Simulation summary

Sr3ScB3O9 (No. 148), at a temperature of 600 K by r2SCAN meta-GGA → median mean free path of heat-carrying phonons 5.8 nm, v_median of heat-carrying phonons 3.0 km s⁻¹, median relaxation time of heat-carrying phonons 1.8 ps
MoSrBa2O6 (No. 12), free holes by r²SCAN with spin–orbit coupling → Seebeck coefficient at room temperature and a carrier concentration of 1e+18 cm⁻³ 676 μV/K, Seebeck coefficient at room temperature and a carrier concentration of 1e+19 cm⁻³ 479 μV/K, Seebeck coefficient at room temperature and a carrier concentration of 1e+20 cm⁻³ 288 μV/K, Seebeck coefficient at room temperature and a carrier concentration of 1e+21 cm⁻³ 137 μV/K
Mg3La2Ca (No. 123), isolated Al solute atom by r2SCAN meta-GGA (remark: it replaces Mg) → heat of solution ΔH_sol at the solubility limit 0.17 eV, change in volume on solute incorporation -9.5 Å³ per solute atom
BiGeF7 (No. 4) by r2SCAN meta-GGA → root mean square displacement (RMSD) of F along the crystallographic a axis at 298 K 0.128 Å, rms displacement u_rms of F along [010] at T = 298 K 0.134 Å, F c-axis RMS displacement at 298 K 0.120 Å
Ti3PbO7 (No. 11), -1.5% [010] uniaxial strain by GFN1-xTB (tight binding) → cell volume per atom 11 A^3/atom
GaNb6Sb (No. 200) by r2SCAN meta-GGA → imaginary part of the interband dielectric function at 0.5 eV 88, imaginary part of the interband dielectric function at 0.75 eV 56, imaginary part of the interband dielectric function at 1 eV 38, imaginary part of the interband dielectric function at 1.25 eV 40, imaginary part of the interband dielectric function at 1.5 eV 36, imaginary part of the interband dielectric function at 2 eV 26
chalcopyrite magnesium germanium phosphide by r2SCAN meta-GGA → average phonon frequency of the Mg atoms 248 cm-1, average phonon frequency of the Ge atoms 192 cm-1, average phonon frequency of the P atoms 288 cm-1
YScO3 (Pnma), temperature: 300 by DFT (PBEsol) → lattice thermal conductivity along the most conductive direction at room temperature from the Boltzmann transport equation with PBEsol 3.05 W/(m K), PBEsol-BTE mean phonon thermal conductivity at room temperature neglecting phonon-isotope scattering 3.04 W/(m K), four-phonon scattering fraction for heat-carrying phonons at room temperature (BTE, PBEsol) 19.4 %, Λ50 (PBEsol phonon BTE, 300 K) 17.7 nm, phonon thermal conductivity in the a direction at room temperature from the BTE with PBEsol force constants 3.04 W/(m K), lattice thermal conductivity along the b axis at room temperature from the Boltzmann transport equation with PBEsol 3.05 W/(m K) [experiment: YScO3 (cubic sesquioxide, Ia-3): thermal conductivity 4.1 W/(m K) (single crystal, undoped)]
glassy Pb0.4Te0.6O1.6 by r²SCAN+rVV10 (remark: a learned potential made the glass; this method failed its lab check; its conductivities tend to be low) → AF thermal conductivity at room temperature 0.389 W/(m K), thermal diffusivity at room temperature 0.204 mm²/s
W3Si4 (I4/mmm) by r2SCAN meta-GGA → W 5d partial density of states at the Fermi level per eV per W atom 0.26, Si 3p partial density of states at the Fermi level per eV per Si atom 0.045
RuU2C2 (No. 139) by r2SCAN meta-GGA (remark: without LO-TO splitting) → maximum zone-center phonon frequency (no LO-TO splitting) 581 cm-1
Sn2Ge3S2Te3 (No. 8), +0.5% [100] uniaxial strain by PET-MAD-S 1.6 (machine-learned potential) (remark: without LO-TO splitting) → maximum zone-center phonon frequency (no LO-TO splitting) 259 cm-1
SnHgCu2S4 (No. 121), at 8 GPa by HSE06 hybrid DFT → computed direct band gap 0.921 eV, median optical excitation energy 5.214 eV [experiment: SnHgCu2S4 (I-42m) at ambient pressure: band gap 0.83 eV (powder, UV/Vis/NIR diffuse reflectance)]
Sr5OS4 (No. 79) by r²SCAN+rVV10 shifted to the HSE06 gap → direct absorption edge (α = 1 μm⁻¹) 4.01 eV, computed energy difference ΔE (absorption onset minus band gap) 0.37 eV, direct absorption edge (α = 10 μm⁻¹) 4.24 eV, linear absorption coefficient (direct transitions, 589 nm) 0.00 per μm, ideal PCE at 0.5 μm absorber thickness (direct transitions only) 0.0 %
La3Mg3Ir2Pd (P-62m) by r2SCAN meta-GGA → Mg quadrupolar coupling constant CQ (absolute value) 2.69 MHz, highest nuclear quadrupole resonance frequency of magnesium 0.715 MHz, principal component of the electric field gradient at the palladium site 2.75 ×10²¹ V/m², Pd-site field-gradient asymmetry parameter 0.00, Pd quadrupolar coupling constant CQ (absolute value) 43.9 MHz, highest nuclear quadrupole resonance frequency of palladium 13.2 MHz
Cu2MgP2 (No. 164) by r2SCAN meta-GGA → principal component of the electric field gradient at the magnesium site -0.06 ×10²¹ V/m², Mg-site field-gradient asymmetry parameter 0.00, Mg quadrupolar coupling constant CQ (absolute value) 0.303 MHz, highest nuclear quadrupole resonance frequency of magnesium 0.091 MHz, principal component of the electric field gradient at the copper site 0.47 ×10²¹ V/m², Cu-site field-gradient asymmetry parameter 0.00